{"formula": "Cu3 Nb1 Ni4 O12", "sg": "Cm", "xc": "hybrid DFT (HSE06)", "calculated band gap [eV]": 0.0}
{"formula": "CaEu2ReO6", "sg": "P21/c", "xc": "DFT (r2SCAN)", "field gradient Vzz (Ca) [×10²¹ V/m²]": -0.56, "field gradient's asymmetry (Ca)": 0.28, "quadrupole coupling size (Ca) [MHz]": 0.550, "highest NQR line (Ca) [MHz]": 0.117, "field gradient Vzz (Re) [×10²¹ V/m²]": -8.32, "field gradient's asymmetry (Re)": 0.92}
{"formula": "Cu1 O3 Si1", "sg": "Pmma", "case": "ε_biax = +1% in the (001) plane", "xc": "r2SCAN+D3(BJ)", "remark": "not the ground state; doubtful", "lowest optical phonon at the zone centre (negative if imaginary) [cm⁻¹]": 43.74}
{"formula": "O3 Rb1", "sg": "P21/c", "xc": "DFT (r2SCAN)", "magnetic moment [μB/atom]": 0.0}
{"formula": "ZrPtZn", "sg": "Pnma", "xc": "DFT (r2SCAN)", "electrons per atom (filled shells, Zr 4d)": 3.2, "band centre from the Fermi level (filled shells, Zr 4d) [eV]": -2.63, "electrons per atom (filled shells, Pt 5d)": 9.0, "band centre from the Fermi level (filled shells, Pt 5d) [eV]": -4.09, "electrons per atom (filled shells, Zn 3d)": 9.9, "band centre from the Fermi level (filled shells, Zn 3d) [eV]": -7.45}
{"formula": "PbSnSTe", "sg": "P2/m", "xc": "PET-OMat-S (machine-learned potential)", "formation energy [eV/atom]": -0.4}
{"formula": "Al2 Mn1 Te4", "sg": "I-42m", "xc": "r2SCAN+rVV10", "mean Bader charge (Mn) [e]": 0.95, "mean Bader charge (Al) [e]": 1.98, "mean Bader charge (Te) [e]": -1.23}
{"formula": "Co2 Nb2 Y1", "sg": "I4/mmm", "xc": "DFT (r2SCAN)", "elastic constant (C11) [GPa]": 224, "elastic constant (C12) [GPa]": 124, "elastic constant (C13) [GPa]": 104, "elastic constant (C33) [GPa]": 164, "elastic constant (C44) [GPa]": 53.7, "elastic constant (C66) [GPa]": 77.1}
{"formula": "Cu1 F6 Ga1", "sg": "R-3", "xc": "DFT (r2SCAN)", "vibrational free energy (50 K) [meV/atom]": 58, "vibrational free energy (100 K) [meV/atom]": 57, "vibrational free energy (200 K) [meV/atom]": 48, "vibrational free energy (298 K) [meV/atom]": 30, "vibrational free energy (600 K) [meV/atom]": -60, "vibrational free energy (1000 K) [meV/atom]": -238}
{"formula": "I3 O9 Tb1", "sg": "P21/c", "xc": "r2SCAN shifted to the HSE06 gap", "refractive index at long wavelengths": 2.01, "electronic permittivity": 4.02, "refractive index at 589 nm": 2.06, "birefringence at long wavelengths": 0.100, "birefringence at 589 nm": 0.111, "Abbe number": 28}
{"formula": "O2 Rb1 Tm1", "sg": "R-3m", "case": "vanadium on the Tm site", "xc": "r2SCAN with HSE06 band edges", "remark": "4f levels left out", "transition level above valence band (+2/+1) [eV]": 2.09, "transition level below conduction band (+2/+1) [eV]": 3.06, "transition level above valence band (+1/0) [eV]": 2.86, "transition level below conduction band (+1/0) [eV]": 2.30, "transition level above valence band (0/-1) [eV]": 3.85, "transition level below conduction band (0/-1) [eV]": 1.30}
{"formula": "Ge1 O4 Sn1", "sg": "I41md", "case": "at a temperature of 600 K", "xc": "DFT (r2SCAN)", "lattice thermal conductivity [W/(m K)]": 8.0, "isotopically pure lattice thermal conductivity [W/(m K)]": 8.0, "lattice thermal conductivity in 100 nm grains [W/(m K)]": 5.9, "lattice thermal diffusivity [mm²/s]": 2.3, "isochoric heat capacity [MJ/(m³ K)]": 3.51, "heat capacity weighted anharmonic linewidth percent of frequency": 3.1}
{"formula": "Ni2 Np1 S4 Tl2", "sg": "C2/m", "xc": "r2SCAN shifted to the HSE06 gap", "calculated onset above band gap [eV]": 0.20, "onset of direct absorption at 10 per μm [eV]": 1.90, "direct absorption at 589 nm [per μm]": 26, "efficiency of an ideal solar cell 0.5 μm thick by direct absorption [%]": 23.8}
{"formula": "Mo4 Nb1", "sg": "R-3m", "xc": "HISS", "lowest optical phonon at the zone centre (negative if imaginary) [cm⁻¹]": 223.8}
{"formula": "Co4 Hf1 Sc1", "sg": "F-43m", "xc": "DFT (r2SCAN)", "mean spins with what they induce (Co) [μB]": 1.02}
{"formula": "Zr2S3Te", "sg": "P3m1", "xc": "r2SCAN+rVV10", "remark": "without LO-TO splitting", "highest zone-center phonon [cm-1]": 331}
{"formula": "Ag1 Au1 In4", "sg": "P-6m2", "case": "3:3 superlattice", "xc": "DFT (r2SCAN)", "formation energy [eV/atom]": -0.1}
{"formula": "As2 Ca1 N1 Sr3", "sg": "Immm", "xc": "r2SCAN+rVV10", "states at the Fermi level [per eV per atom]": 0.39}
{"formula": "Co1 F7 Na3", "sg": "Cm", "xc": "r2SCAN+SOC", "magnetic anisotropy constant [MJ/m³]": 0.46, "magnetic anisotropy energy [meV per magnetic atom]": 0.40, "spin magnetisation [T]": 0.08}
{"formula": "F2 Fr1 Li1", "sg": "C2/c", "xc": "hybrid DFT (HSE06)", "calculated band gap [eV]": 7.6}
{"formula": "MnGe", "sg": "P213", "xc": "PBEsol+DMFT", "largest lasting moment of a d shell in the paramagnet [μB]": 1.279, "largest instantaneous moment of a d shell [μB]": 2.293, "mass enhancement of the quasiparticles": 2.756}
{"formula": "C26H22Cl2IrN6", "sg": "P-1", "xc": "r2SCAN+rVV10", "electrons per atom (filled shells, Ir 5d)": 7.1, "band centre from the valence band top (filled shells, Ir 5d) [eV]": -3.30, "electrons per atom (filled shells, C 2p)": 2.7, "band centre from the valence band top (filled shells, C 2p) [eV]": -5.47, "electrons per atom (filled shells, N 2p)": 3.4, "band centre from the valence band top (filled shells, N 2p) [eV]": -5.74}
{"formula": "Fe3Co3Ni2", "sg": "P4mm", "xc": "DFT (r2SCAN)", "magnetic moment [μB/atom]": 1.9}
{"formula": "Co1 Ni3", "sg": "P-6m2", "case": "neutral Ni_Co center, supercell size: 36 atoms", "xc": "DFT-PBEsol", "density of states within about 0.4 eV of the Fermi level [states/eV per atom]": 1.347, "spin polarisation near the Fermi level [%]": -70.28, "net spin moment of the cell [μB]": 31.64, "largest spin moment on one atom [μB]": 1.741}
{"formula": "tetragonal BaO2", "sg": "I4/mmm", "case": "+4.5% [001]/[110] shear strain", "xc": "DFT-PBEsol", "remark": "without LO-TO splitting", "highest zone-center phonon [cm-1]": 920, "experimental value": "unstrained BaO2 (I4/mmm): highest zone-centre phonon 843 cm⁻¹ (powder, Raman)"}
{"formula": "IrPdIn2", "sg": "Fm-3m", "xc": "DFT (r2SCAN)", "states at the Fermi level [per eV per atom]": 0.47}
{"formula": "Al0.4O0.6 glass", "case": "Ag_i center", "xc": "hybrid DFT (HSE06)", "remark": "this method failed its lab check; a learned potential made the glass; often metastable", "standard deviation over sites of the transition level above valence band (+3/+2) [eV]": 0.32}
{"formula": "Ag3 F1 O4 S1", "sg": "P-43m", "case": "under biaxial strain of -3.6% in the (001) plane, other dimensions fixed", "xc": "TPSS", "calculated smallest direct gap [eV]": 1.972}
{"formula": "Ca1 Ir2 Zr1", "sg": "P4/mmm", "case": "ε_biax = -4.5% in the (001) plane", "xc": "DFT (r2SCAN)", "calculated band gap [eV]": 0.0}
{"formula": "Ba1 Pd1 Se2", "sg": "Cmcm", "xc": "r2SCAN+rVV10", "electrons per atom (filled shells, Ba 5p)": 6.0, "band centre from the valence band top (filled shells, Ba 5p) [eV]": -12.96, "electrons per atom (filled shells, Pd 4d)": 9.0, "band centre from the valence band top (filled shells, Pd 4d) [eV]": -2.59, "electrons per atom (filled shells, Se 4p)": 4.9, "band centre from the valence band top (filled shells, Se 4p) [eV]": -2.59}
{"formula": "Be1 Cd1 O2", "sg": "I-42d", "xc": "r2SCAN+rVV10", "density [g/cm³]": 6.21, "energy above competing phases [meV/atom]": 112, "cohesive energy [eV/atom]": 4.78}
{"formula": "Hf2N2S", "sg": "Immm", "case": "at 600 K", "xc": "DFT (r2SCAN)", "frequency below which heat is carried in 100 nm grains (50%) [cm-1]": 106, "frequency below which heat is carried in 100 nm grains (90%) [cm-1]": 526}